Formula	Symmetry	Case	Method	Volume [Å³ per atom]	expt.
Ag2PdBr6	R-3	-	HSEsol	26.6	-
LiCaCrN3 (lithium calcium chromium nitride)	#9	-	DFT-r2SCAN	12.7	-
KSnC3Sb	#164	-	r2SCAN+rVV10	20.6	-
Sr2ZrPbO6	Fm-3m	-	MACE-MPA-0+D3(BJ) (machine-learned potential)	14.9	-
B2 EuTe	-	-	DFT-r2SCAN	32.0	EuTe (Fm-3m): volume = 35.68 Å³/atom (diffraction)
CaGaGeH	P3m1	-	PET-OMAD-S (machine-learned potential)	16.9	volume = 17.90 Å³/atom (diffraction)
Li2CeAs2 (lithium cerium arsenide)	#164	-	DFT-PBE	21.7	-
BiCuOS	#129	-	DFT-HSE06	16.0	-
Cu3BSe3	#161	-	DFT-r2SCAN	19.1	-
CuCd intermetallic	#221	-	DFT-r2SCAN	15.7	-
Sr4IrO7 (strontium iridium oxide)	#113	-	DFT-r2SCAN	18.0	-
Rb2GeBr2Cl2	#42	-	r2SCAN+rVV10	33.1	-
LiCaP	P63/mmc	-	DFT-r2SCAN	19.2	-
zincospiroffite (Zn2Te3O8)	-	-	DFT-r2SCAN	14.8	volume = 14.82 Å³/atom (diffraction)
K2Ra2V3F12 (potassium radium vanadium fluoride)	#164	-	r2SCAN+rVV10	14.7	-
RbSnF3 (rubidium tin fluoride)	#59	-	DFT-r2SCAN	21.7	RbSnF3 (P21/c): volume = 20.64 Å³/atom (296 K, diffraction)
Li2CrH4 (lithium chromium hydride)	#74	-	DFT-r2SCAN	8.8	-
CuZnGaS3 (copper zinc gallium sulfide)	#21	-	DFT-r2SCAN	18.9	-
P2NH3I4	#1	-	PBE+D3	25.1	-
AlGaP2	P-4m2	-	PET-OMAD-S (machine-learned potential)	20.3	-
Heusler ZrCu2Al	Fm-3m	-	DFT-PBEsol	14.7	-
NiAs-type CrS	-	-	r2SCAN+rVV10	15.7	volume = 14.81 Å³/atom (diffraction)
RhIrAl2 intermetallic	#123	-	DFT (LDA)	13.0	-
CdPtCl4 (cadmium platinum chloride)	#112	-	DFT-r2SCAN	26.5	-
rock-salt CaO	Fm-3m	-1.6% uniaxial strain along [111]	rigid-ion Morse (force field)	13.5	unstrained CaO (Fm-3m): volume = 13.92 Å³/atom (300 K, diffraction)
RbRh2Ge2 (rubidium rhodium germanide)	#139	-	DFT-r2SCAN	22.9	-
Tb2CdTl3	P3m1	-	DFT-r2SCAN	26.1	-
C11b Ti2Pd	-	-	DFT-r2SCAN	15.9	volume = 16.00 Å³/atom (diffraction)
W3Ag intermetallic	#221	-	WC	15.8	-
PdBrCl	#4	-	r2SCAN+rVV10	23.6	-
SrAlSiH	#164	-	HSE06+D3	18.3	-
RuRhAl2 intermetallic	#123	-	DFT-PBEsol	13.1	-